zincblende ZnS, ε$_{biax}$ = +3% in the (001) plane, all other strains zero; HSE06 hybrid DFT; computed band gap: 3.1 eV [expt.: unstrained ZnS (zinc blende, F-43m): band gap = 3.68 eV (direct, bulk)]
RbFeN2 in Fd-3m; r2SCAN meta-GGA; net moment: 0.0 μB per atom
cubic SnLi$_2$Sb in Fm$\bar{3}$m; r2SCAN meta-GGA; volume: 21 Å³ per atom
B1 NaCl, pressurized to 4 GPa; GGA-PBEsol; hole mass (harmonic mean over directions): 1.111 m_e
cubic Tc$_2$MoTa in Fm$\bar{3}$m; r2SCAN meta-GGA; energy of formation: -0.2 eV per atom
orthorhombic Co$_4$LiSe$_4$ in Pmm2; r2SCAN meta-GGA; largest atomic moment: 2.10 μB; magnetisation: 0.00 T; size of the spin polarisation at Fermi level: 0.0 %; lead of parallel spins over the best other order: -19 meV per magnetic atom
tetragonal Cd$_3$V in I4/mmm, constrained to the VAl$_3$ lattice; r2SCAN meta-GGA; net moment: 0.7 μB per atom
orthorhombic MoLi$_2$O$_4$ in Pnma; GW (G0W0@r2SCAN); computed band gap: 7.5 eV
cubic MnRb$_2$Cl$_6$ in Fm$\bar{3}$m; r2SCAN+U; computed least direct gap: 1.19 eV
tetragonal Bi$_3$YbCaLi$_5$ in I4mm; r2SCAN+rVV10; density: 6.36 g/cm³; energy above competing phases: 18 meV/atom; cohesive energy: 2.81 eV/atom
WC-type NbN; anisotropic Eliashberg theory in PBEsol; superconducting temperature by anisotropic Eliashberg theory: 0.0 K [expt.: NbN (Fm-3m): superconducting temperature = 17.3 K]
cubic CuSe$_2$ in Pa$\bar{3}$; GGA-PBE; energy of formation: -0.1 eV per atom [expt.: CuSe2 (Pnnm): formation enthalpy = -43.1 kJ/mol (at 298 K, by calorimetry)]
orthorhombic SiH$_2$Br$_2$ in Aea2; r2SCAN+D4; density: 2.54 g/cm³; energy above competing phases: 4 meV/atom
monoclinic BiBa$_2$F in P2$_1$/c; r2SCAN meta-GGA; energy of formation: -2.2 eV per atom
Pr2SiO4(CN2) in P-1; r2SCAN meta-GGA; density: 5.05 g/cm³; energy above competing phases: -27 meV/atom
hexagonal Y$_5$Ge$_3$ in P6$_3$/mcm, (0001) surface plane; RPBE; adsorption energy of O by RPBE: -3.21 eV